DFT results

Formula	Symmetry	System	Functional	Cell volume per atom [Å3/atom]	experiment
PtPdSi2	Pmc21	-0.75% uniaxial strain along [010]	DFT (PBE)	15.2	-
GaTeCl	Pnnm	-	rev-vdW-DF2	28.9	volume 28.80 Å³/atom (diffraction)
K5TlP2S	Imm2	-	r²SCAN+rVV10	36.7	-
ZnHf2N3	R3m	-	DFT (PBEsol)	11.7	-
cubic TaC	-	at 4 GPa	PET-OMAD-S (machine-learned potential)	10.8	TaC (Fm-3m) at ambient pressure: volume 11.04 Å³/atom (diffraction)
B1 PbS	-	-	SevenNet-0 (machine-learned potential)	27.1	volume 25.91 Å³/atom (150 K, diffraction)
antifluorite Na2Se	-	+1.5% uniaxial strain along [001]	DFT (PBEsol)	26.1	unstrained Na2Se (Fm-3m): volume 26.31 Å³/atom (diffraction)
SrLaCuO4	I4mm	-	DFT (PBE)	13.4	-